Computed values

We ran PBE on orthorhombic ZnCoMoCl7 (space group Cmc2_1, orthorhombic) and found that its calculated band gap is 0.69 eV.
We ran r2SCAN+rVV10 on monoclinic C3H3N3Cl4 (space group C2, monoclinic) and found that its calculated minimum vertical gap between the valence and conduction bands is 3.31 eV.
When K2TiOF4 (space group P4mm) is calculated with r2SCAN+rVV10, the dh is 16.7 pC/N, the lowest eigenvalue of the piezoelectric strain tensor d_3jk (field along polar axis 3) is -3.3 pC/N, the maximum shear piezoelectric coefficient is 20.1 pC/N and the maximum thickness-shear mode (TSM) coupling k² is 7.4 %.
We ran DD-r2SCANH with spin-orbit coupling on cubic Cs2BaOsO6 (space group Fm-3m, cubic) and found that its calculated band gap is 3.08 eV.
When matlockite-type PbFBr is calculated with rSCAN, the calculated band gap is 2.96 eV.
We ran GFN1-xTB (tight binding) on monoclinic NbW3S8 (space group Pm, monoclinic) (remark: doubtful: it relaxed to a cell whose proportions differ from the given one's by over 8%) and found that its calculated band gap is 0.00 eV.
When indium(II) telluride-II(110) surface (d_slab = 20.0 Å) is calculated with PBE, the workfunction is 4.34 eV.
Measurements on unstrained Y2C (R-3m) find a resistivity of 446 μΩ cm (293 K) and a resistivity of 217 μΩ cm (polycrystal, 300 K). We ran PBEsol on rhombohedral Y2C (yttrium hypocarbide) (space group R-3m, rhombohedral) (-3% [0001] uniaxial strain) and found that its softest optical mode frequency at q = 0 (negative if unstable) is 135.4 1/cm, its basal-plane ρe-ph at room temperature is 47.35 μΩ cm, its ρc (phonon-limited, 300 K) is 108.0 μΩ cm, its total EPC strength λ is 0.295 and its electron MFP at room temperature is 3.376 nm.
We ran r2SCAN+rVV10 on rhombohedral TlScTe2 (space group R-3m, rhombohedral) and found that its formation energy per atom is -1.08 eV atom⁻¹.
We ran the Bethe-Salpeter equation (on r2SCAN's bands) on Rb2(NO2)Cl (space group Pmc21) and found that its lowest singlet exciton binding energy from the Bethe–Salpeter equation is 4.027 eV, its splitting between the lowest singlet and the lowest bright exciton is 2684 meV, its total oscillator strength density of the lowest-lying bright exciton is 0.15 per nm³, its polarization-maximized oscillator strength of the lowest bright excitonic transition is 0.5 per nm³ and its lowest-exciton singlet-triplet energy gap ΔEST is 1109.1 meV.
When tetragonal Cs2HgNiCl6 (space group I4/mmm, tetragonal) is calculated with r²SCAN, the formation energy per atom is -1.48 eV atom⁻¹.
When Mg(BF4)2 (space group P1) is calculated with r2SCAN+rVV10, the minimum optical phonon frequency at q = 0 is 114 1/cm and the highest optical phonon frequency for q → 0 including the nonanalytic term is 1312 1/cm.